First-principles data

SrCaI4 in P2/m by HSE06 -> calculated smallest direct band-gap energy Eg,dir 4.55 eV
trigonal Ba3MgU2O9 (barium magnesium uranium oxide) in P-3m1, trigonal by r2SCAN+U -> U-site μ_spin magnitude (incl. SOC) 0.82 μB
trigonal LiYMo3O8 (lithium yttrium molybdenum oxide) in P3m1, trigonal by HSE06 -> calculated smallest direct band-gap energy Eg,dir 1.56 eV
tetragonal La4Tl3 intermetallic in I4/mmm, tetragonal by r2SCAN (remark: the magnetic order is undecided) -> maximum local magnetic moment 0.35 μB, μ0M 0.11 T, magnitude of the spin polarization at the Fermi level 5 %, min(E_non-FM) − EFM 5 meV per magnetic atom
monoclinic La4NiSb (lanthanum nickel antimonide) in P2_1/m, monoclinic by r2SCAN -> La–Ni nearest-neighbor distance 2.71 Å, La–Sb nearest-neighbor distance 3.32 Å
orthorhombic Sr2ZnTiS5 (strontium zinc titanium sulfide) in Cmc2_1, orthorhombic by HSE06 -> calculated smallest direct band-gap energy Eg,dir 1.28 eV, calculated energy gap including spin-orbit interaction 1.27 eV
orthorhombic Ba3AsP in Cmmm, orthorhombic by r2SCAN+rVV10 -> occupation n_5p per Ba atom 6.0, VBM-referenced center of mass of the occupied Ba 5p partial DOS -13.68 eV, occupation n_4s per As atom 1.8, VBM-referenced center of mass of the occupied As 4s partial DOS -9.21 eV, occupation n_4p per As atom 4.9, VBM-referenced center of mass of the occupied As 4p partial DOS -1.24 eV
orthorhombic Sc2Ir5B4 (scandium iridium boride) in Fmmm, orthorhombic by r2SCAN -> B quadrupolar coupling constant CQ (absolute value) 1.12 MHz, highest nuclear quadrupole resonance frequency of boron 0.622 MHz
cuprite (dicopper oxide), magnesium-zinc pair (Mg(Cu)–Zn(Cu)) by HSE06 (remark: the host may rearrange around Mg_Cu–Zn_Cu(0)) -> M_tot (q = 0) 0 μB
tetragonal Sr2CaZn2 intermetallic in P4/mbm, tetragonal by r2SCAN -> EFG tensor eigenvalue Vzz for Sr 3.00 ×10²¹ V/m², ηQ(Sr) 0.06, Sr quadrupolar coupling constant CQ (absolute value) 22.1 MHz, highest nuclear quadrupole resonance frequency of strontium 3.68 MHz, EFG tensor eigenvalue Vzz for Ca 0.92 ×10²¹ V/m², ηQ(Ca) 0.00
monoclinic Na2Rh2GeS6 in C2/m, monoclinic by r2SCAN -> average Bader volume of Na 9.5 Å^3, average Bader volume of Rh 13.9 Å^3, average Bader volume of Ge 11.2 Å^3, average Bader volume of S 25.6 Å^3
melt-quenched amorphous W/Ga-doped GeO2 (14 cation % W and 5 cation % Ga) by r2SCAN (remark: a learned potential made the glass) -> static relative permittivity εr 6.643
monoclinic CaAgScS3 (calcium silver scandium sulfide) in P2_1/m, monoclinic by r2SCAN -> rate of change of the band gap with pressure -33.7 meV/GPa, calculated change in band gap per unit volumetric strain 2.01 eV, calculated slope of the minimum direct gap vs. ln(V/V0) 1.60 eV, bulk modulus B 59.6 GPa
cubic LaZn2 intermetallic in Fd-3m, cubic by r2SCAN -> average Bader volume of La 23.4 Å^3, average Bader volume of Zn 19.6 Å^3
monoclinic europium oxysulfate in C2/c, monoclinic by HSE06+D3 -> atomic volume 12.1 Å³ per atom [measured: volume 12.36 Å³/atom (diffraction)]
orthorhombic YAgTeSe in Cmm2, orthorhombic by r2SCAN+rVV10 -> mh* (∥ b) 0.36 m₀, effective mass of holes in the c direction 0.50 m₀, a-axis hole mass mh,a 0.74 m₀